Calculated properties

Formula & Symmetry & Case & Functional & Remark & Maximum zone-center phonon frequency (no LO-TO splitting) [cm^-1] & measured \\
\hline
2H-GaP & - & - & PET-OMAD-S (machine-learned potential) & without LO-TO splitting & 355 & GaP (zinc blende, F-43m): highest zone-centre phonon = 367.3 cm⁻¹ (300 K, Raman scattering) \\
GaBP2 & P-4m2, no. 115 & - & optB88-vdW & without LO-TO splitting & 658 & - \\
CaBe2As2 & P-3m1, no. 164 & - & HSE06+D3 & without LO-TO splitting & 503 & - \\
NbRu2Al & P4/mmm & - & LDA & without LO-TO splitting & 376 & - \\
zincblende AlP & F-43m, no. 216 & at 1 GPa & GGA-PBEsol & without LO-TO splitting & 441 & AlP (F-43m) at ambient pressure: zone-centre TO phonon = 54.6 meV (300 K) \\
VCoSi & F-43m & - & GGA-PBEsol & without LO-TO splitting & 373 & - \\
zincblende AlAs & - & +3% uniaxial strain along [001] & SevenNet-0 (machine-learned potential) & without LO-TO splitting & 287 & unstrained AlAs (zinc blende, F-43m): highest zone-centre phonon = 363 cm⁻¹ (Raman) \\
HfNbCN & P3m1, no. 156 & - & r²SCAN & without LO-TO splitting & 710 & - \\